Simulation summary

With r²SCAN, we obtain for HfS$_{3}$Zr (space group #12) (+1.6% uniaxial strain along [100]) an average volume per atom of 20.3 A^3/atom.

Calculations on GaO$_{6}$SnTa (space group #163) with r²SCAN yield an average volume per atom of 11.1 A^3/atom.

Calculations on Na$_{5}$O$_{6}$Tc (space group #12) with r²SCAN yield an average volume per atom of 11.8 A^3/atom.

Calculations on CoO$_{6}$PbRu (space group #149) with HSEsol (remark: doubtful) yield an average volume per atom of 10.6 A^3/atom.

With MACE-MPA-0 (machine-learned potential), we obtain for HNa$_{2}$RbTe (space group #123) an average volume per atom of 26.2 A^3/atom.

With r2SCAN+rVV10, we obtain for AcClO$_{2}$Pb (space group #107) an average volume per atom of 21.4 A^3/atom.

Calculations on Nb$_{2}$Pd$_{3}$ (space group #71) (-1.5% uniaxial strain along [010]) with HSE yield an average volume per atom of 15.7 A^3/atom.

Calculations on BF$_{5}$LiNa (space group #15) with GGA-PBEsol yield an average volume per atom of 11.7 A^3/atom.

Calculations on MgNi$_{9}$Ta$_{2}$ (space group #123) with r²SCAN yield an average volume per atom of 11.9 A^3/atom.

With HSE06+D3, we obtain for BeGeAs2 (space group I-42d) an average volume per atom of 18.9 A^3/atom.

Calculations on O$_{6}$Tl$_{2}$U (space group #60) with r2SCAN+rVV10 yield an average volume per atom of 14.2 A^3/atom.

Calculations on HgSeTe$_{3}$Zn$_{3}$ (space group #25) with HSE yield an average volume per atom of 28.9 A^3/atom.

Calculations on LiSbS2 (space group Pnma) with SevenNet-0+D3(BJ) (machine-learned potential) yield an average volume per atom of 21.2 A^3/atom.

Calculations on EuCm3(PO4)4 (space group Cm) with r²SCAN yield an average volume per atom of 12.9 A^3/atom.

Calculations on Si$_{3}$Sn (space group #63) with SG4 yield an average volume per atom of 22.8 A^3/atom.

Calculations on CoFePt$_{2}$ (space group #139) with r²SCAN yield an average volume per atom of 13.7 A^3/atom.

Calculations on Al$_{3}$Er$_{2}$Si$_{2}$ (space group #12) with r²SCAN yield an average volume per atom of 18.5 A^3/atom. As measured, it has a volume of 18.46 Å³/atom (diffraction).

With GGA-PBEsol, we obtain for wurtzite zinc oxide (+1.2% biaxial strain in the (10-10) plane) an average volume per atom of 11.9 A^3/atom. In experiments on unstrained ZnO (P63mc), the volume is 11.90 Å³/atom (293 K, diffraction).

Calculations on Co$_{3}$FePd (space group #11) with EAM (force field) yield an average volume per atom of 12.1 A^3/atom.

Calculations on Br$_{6}$PbTh (space group #163) with GGA-PBEsol yield an average volume per atom of 36.0 A^3/atom.

With r²SCAN, we obtain for Ga$_{3}$Ti$_{4}$V (space group #140) (remark: doubtful) an average volume per atom of 15.8 A^3/atom.

Calculations on Al$_{2}$Ni (space group #71) with GGA-PBEsol yield an average volume per atom of 13.1 A^3/atom.

With r2SCAN+U, we obtain for InO$_{5}$RuTi$_{2}$ (space group #63) an average volume per atom of 12.6 A^3/atom.

With HSE, we obtain for Hf$_{3}$MgP$_{4}$ (space group #221) an average volume per atom of 18.0 A^3/atom.